According to r²SCAN+U, spinel ZnMn2O4 has an effective hole mass parallel to the ab plane of 4.5 m_0 and a hole effective mass along the c axis of 1.1 m_0.

At the r²SCAN level, KYTi2O6 in C2/c shows a mh* (15° from a) of 2.4 m_0, a hole effective mass along [010] of 2.6 m_0 and a mh* (15° from c*) of 4.8 m_0.

At the r²SCAN+rVV10 level, CsNaNbBr6 in P-31c shows an effective hole mass parallel to the ab plane of 4.4 m_0 and a hole effective mass along the c axis of 21 m_0.

According to r²SCAN, K2LiGa3F12 in R-3m has an effective hole mass parallel to the ab plane of 13 m_0 and a hole effective mass along the c axis of 5.2 m_0.

At the r²SCAN level, KMnTiSe3 in P-1 shows a hole mass 2° off the c-axis of 2.9 m_0 and an effective hole mass at 14 degrees from the direction perpendicular to the a–c plane of 5.0 m_0.

At the r²SCAN+rVV10 level, C4N4S4Cl2 in Pbca shows a hole effective mass along [010] of 1.2 m_0, a hole effective mass along the c axis of 1.7 m_0 and a mh* (∥ a) of 6.2 m_0.

At the r²SCAN level, Na4MoO5 in P-1 shows a mh* (2° from a) of 22 m_0.

At the r²SCAN level, CuAs3O8 in C2/m shows a m*h (19° off [10−1]) of 3.8 m_0, a hole effective mass along [010] of 5.4 m_0 and a m*h (16° off [101]) of 12 m_0.

According to r²SCAN+rVV10, Ba11Nb6S28 in P1 has a hole effective mass at 3° from the normal to the bc plane of 1.4 m_0, a hole mass 3° off the c-axis of 4.7 m_0 and an effective hole mass at 4 degrees from the direction perpendicular to the a–c plane of 13 m_0.

According to r²SCAN+rVV10, TlAg2RuCl8 in P2/m has a m*h (2° off [101]) of 0.80 m_0, a hole effective mass along [010] of 1.4 m_0 and a m*h (5° off [10−1]) of 17 m_0.

At the r²SCAN level, Cs2AgMg2F7 in I4/mmm shows an effective hole mass parallel to the ab plane of 7.4 m_0.

At the r²SCAN+rVV10 level, TlHg3Sb2Br3 in Pbcm shows a hole effective mass along [010] of 0.25 m_0, a hole effective mass along the c axis of 0.26 m_0 and a mh* (∥ a) of 1.1 m_0.

According to r²SCAN+rVV10, In4Se3 in Pnnm has a hole effective mass along [010] of 0.12 m_0, a mh* (∥ a) of 0.52 m_0 and a hole effective mass along the c axis of 1.1 m_0.

According to r²SCAN, KPbB5O9 in P21/c has a hole effective mass along [010] of 7.0 m_0, a hole effective mass at 12° from the normal to the bc plane of 9.3 m_0 and a hole mass 12° off the c-axis of 16 m_0.

According to r²SCAN+U+rVV10, CoO2 in C2/m has a mh* (20° from c*) of 1.6 m_0, a hole effective mass along [010] of 2.3 m_0 and a mh* (20° from a) of 2.5 m_0.

According to r²SCAN+rVV10, C8H3BrS3 in P2_1/c has a hole effective mass along [010] of 3.7 m_0 and a hole effective mass along the c axis of 5.2 m_0.

Measurements on CdTe (F-43m) find a hole mass of 0.72 mₑ (of the heavy hole). Measurements on CdTe (zincblende, F-43m) find a hole mass of 0.66 m_e. According to r²SCAN+rVV10, CdTe in Pmmn has a mh* (∥ a) of 0.46 m_0, a hole effective mass along the c axis of 0.65 m_0 and a hole effective mass along [010] of 1.0 m_0.

At the r²SCAN level, LaCuF6 in R-3m shows an effective hole mass parallel to the ab plane of 9.7 m_0 and a hole effective mass along the c axis of 6.2 m_0.

According to r²SCAN+rVV10, Tl3In2Br5 in C2/m has a hole effective mass along [010] of 0.41 m_0, a mh* (13° from c*) of 0.44 m_0 and a mh* (13° from a) of 0.50 m_0.

At the r²SCAN level, Hf3Au4Sn4 in I-42m shows an effective hole mass parallel to the ab plane of 0.30 m_0.

According to r²SCAN+rVV10, C24H14O in P2_1 has a mh* (∥ a) of 6.8 m_0 and a hole effective mass along [010] of 30 m_0.

At the r²SCAN+rVV10 level, C17H14ClNO5 in P-1 shows a mh* (∥ a) of 9.6 m_0.

According to r²SCAN+rVV10, PbHgPuBr6 in P312 has an effective hole mass parallel to the ab plane of 3.8 m_0 and a hole effective mass along the c axis of 3.9 m_0.

According to r²SCAN+rVV10, C2H15MgNO11S in P-1 has an effective hole mass at 5 degrees from the direction perpendicular to the a–c plane of 27 m_0.